Computed values

Calculations on CuTl₂LiTe₂ (Ibam) with HSE06 yield a calculated smallest direct band-gap energy Eg,dir of 1.00 eV, a calculated SOC-corrected band gap of 0.78 eV and a calculated min. direct gap (incl. SOC) of 0.86 eV.
With HSE06, we obtain for Cs2USBr5 (I4mm) a calculated smallest direct band-gap energy Eg,dir of 2.88 eV.
With HSE06, we obtain for Au₃LaTe₃ (R-3) a calculated smallest direct band-gap energy Eg,dir of 0.32 eV, a calculated SOC-corrected band gap of 0.05 eV and a calculated min. direct gap (incl. SOC) of 0.17 eV.
With r2SCAN+rVV10, we obtain for AlScTe₃ (Cmc2₁) (spin-paired calculation) a calculated smallest direct band-gap energy Eg,dir of 0.95 eV.
With HSEsol, we obtain for HgZn3Se4 (Pmn21) a calculated smallest direct band-gap energy Eg,dir of 1.61 eV, a calculated SOC-corrected band gap of 1.49 eV, a mass density of 6.24 g/cm3 and an E_compound − E_competing phases of 8 meV/atom.
Calculations on ZrCa₂S₄ (Pbam) with r²SCAN yield a calculated smallest direct band-gap energy Eg,dir of 1.60 eV.
Calculations on CuTaS3 (Pnma) with HSE06 yield a calculated smallest direct band-gap energy Eg,dir of 1.19 eV, a calculated SOC-corrected band gap of 1.15 eV and a calculated min. direct gap (incl. SOC) of 1.19 eV. As measured, it has an optical gap of 1.0 eV (roughly, at an unstated temperature, by diffuse reflectance, on a powder) and a band gap of 1.24 eV (photoluminescence).
With PBE0, we obtain for HfAl₂O₅ (Cmcm) a calculated smallest direct band-gap energy Eg,dir of 7.57 eV, a mass density of 5.87 g/cm3 and an E_compound − E_competing phases of 87 meV/atom.
With HSE06, we obtain for Ba2Si5N8 (Pmn21) a calculated smallest direct band-gap energy Eg,dir of 4.13 eV. In experiments on Ba2Si5N8 (Pmn21), the optical gap is 4.0 eV (reflection spectrum).
With HSE06, we obtain for rutile SnO2 (P42/mnm) a calculated smallest direct band-gap energy Eg,dir of 2.84 eV. Measurements on it find a band gap of 3.6 eV (tetragonal).
Calculations on SnHgRb₂Se₄ (I-42m) with HSE06 yield a calculated smallest direct band-gap energy Eg,dir of 2.44 eV, a calculated SOC-corrected band gap of 2.31 eV and a calculated min. direct gap (incl. SOC) of 2.31 eV.
With r²SCAN, we obtain for PdLi₂₅Te₁₃ (Pmmm) a calculated smallest direct band-gap energy Eg,dir of 0.76 eV and a calculated SOC-corrected band gap of 0.36 eV.
Calculations on Bi₂TeO₆ (Cmce) with GW (G₀W₀@r2SCAN) yield a calculated smallest direct band-gap energy Eg,dir of 3.21 eV, a quasiparticle residue at the top of the valence band of 0.77, a Z factor at the conduction band edge of 0.80, a calculated SOC-corrected band gap of 3.20 eV and a calculated min. direct gap (incl. SOC) of 3.20 eV.
With HSE06, we obtain for Ca6Sc2O9 (P-3m1) a calculated smallest direct band-gap energy Eg,dir of 5.88 eV.
With HSE06, we obtain for K3Ce3US8 (R-3m) a calculated smallest direct band-gap energy Eg,dir of 2.61 eV.
Calculations on Hg₃RbF₇ (C2/m) with HSE06 yield a calculated smallest direct band-gap energy Eg,dir of 3.16 eV, a calculated SOC-corrected band gap of 2.82 eV and a calculated min. direct gap (incl. SOC) of 3.05 eV.
Calculations on Tl₂Se₂O₇ (P1) with HSE06 yield a calculated smallest direct band-gap energy Eg,dir of 4.41 eV and a calculated SOC-corrected band gap of 4.26 eV.
Calculations on ThCuCsTe₃ (Cmcm) with HSE06 yield a calculated smallest direct band-gap energy Eg,dir of 1.81 eV and a calculated SOC-corrected band gap of 1.55 eV.
Calculations on AlScO₃ (R3c) with HSE06 yield a calculated smallest direct band-gap energy Eg,dir of 6.80 eV.
With r²SCAN, we obtain for Hf₃O₃N₂ (Cm) a calculated smallest direct band-gap energy Eg,dir of 3.93 eV and a calculated SOC-corrected band gap of 3.67 eV.
With HSE06, we obtain for TcLi₄H₅ (I4/m) a calculated smallest direct band-gap energy Eg,dir of 2.30 eV and a calculated SOC-corrected band gap of 2.05 eV.
With HSE06, we obtain for Ba2ZnAlF9 (Pnma) a calculated smallest direct band-gap energy Eg,dir of 8.36 eV and a calculated SOC-corrected band gap of 8.34 eV.
Calculations on CsBaPuCl6 (P-31c) with HSE06 yield a calculated smallest direct band-gap energy Eg,dir of 3.73 eV.
With HSE06, we obtain for C₁₁H₁₆N₂O₃ (P-1) a calculated smallest direct band-gap energy Eg,dir of 4.22 eV and a calculated SOC-corrected band gap of 4.16 eV.